First-principles data

When BaYMn2O5 (P4/nmm) is measured, the saturation moment per atom is 0.1056 μB (powder, magnetization). When BaYMn2O5 (No. 123) is calculated with r2SCAN meta-GGA, the net magnetization is 0.00 μB/atom.
When CoAu2Zn8 (Immm) is calculated with r2SCAN meta-GGA, the net magnetization is 0.00 μB/atom.
We ran r2SCAN meta-GGA on ScNi4Zn8 (No. 139) and found that its net magnetization is 0.00 μB/atom.
We ran PBEsol+SOC on LaCmBr3Cl3 (No. 174) (1/1 superlattice) and found that its net magnetization is 0.83 μB/atom.
When Cu2HfTe3 (C2/m) is calculated with HSE06 hybrid DFT, the net magnetization is 0.00 μB/atom.
When Ba2CuTeO6 (No. 12) is calculated with SCAN (remark: in its own antiferromagnetic order), the net magnetization is 0.00 μB/atom.
We ran r2SCAN+U on Ge2V2O7 (No. 15) and found that its net magnetization is 0.00 μB/atom.
When Rb2HfTeO6 (No. 225) is calculated with r2SCAN+rVV10, the net magnetization is 0.00 μB/atom.
We ran r2SCAN+U on Na2LiNpBr6 (No. 146) and found that its net magnetization is 0.40 μB/atom.
When La3Fe2O10 (C2/m) is calculated with r2SCAN meta-GGA, the net magnetization is 0.47 μB/atom.
We ran r2SCAN meta-GGA on RbAlSiTe4 (I222) and found that its net magnetization is 0.00 μB/atom.
When Ba2CrO3F (P4/nmm) is calculated with WC, the net magnetization is 0.43 μB/atom.
As measured, unstrained YCo4Ga (alloy, P6/mmm) has a saturation moment per atom of 0.7167 μB (4 K, magnetisation to 9 T). We ran HSE06 hybrid DFT on YCo4Ga (No. 216) (uniaxial strain ∥ [001]: -1%) and found that its net magnetization is 1.21 μB/atom.
When EuMg2La (Fm-3m) is calculated with SOGGA, the net magnetization is 1.85 μB/atom.
When W2Si3O12 (No. 167) is calculated with r2SCAN meta-GGA, the net magnetization is 0.00 μB/atom.
We ran r2SCAN meta-GGA on MnNi4Ge (No. 12) and found that its net magnetization is 0.00 μB/atom.
When Zr3Re3Si2B (No. 189) is calculated with r2SCAN meta-GGA, the net magnetization is 0.00 μB/atom.
When monoclinic double perovskite Sr2YbNbO6 is calculated with B3LYP (remark: in its own antiferromagnetic order), the net magnetization is 0.00 μB/atom.
We ran r2SCAN meta-GGA on LaAsSe (No. 62) and found that its net magnetization is 0.00 μB/atom.
When Sc2BiSe (No. 166) is calculated with r2SCAN+rVV10, the net magnetization is 0.00 μB/atom.
We ran LAK on TmPt2 (Fd-3m) (remark: 4f moments left out) and found that its net magnetization is 0.00 μB/atom.
We ran r2SCAN meta-GGA on Cs2PbGe (P-42c) and found that its net magnetization is 0.00 μB/atom.
We ran r2SCAN meta-GGA on TiV3Pt8 (Amm2) and found that its net magnetization is 0.00 μB/atom.
We ran PBE+D3 on Heusler Pd2TiSn (No. 225) and found that its net magnetization is 0.00 μB/atom.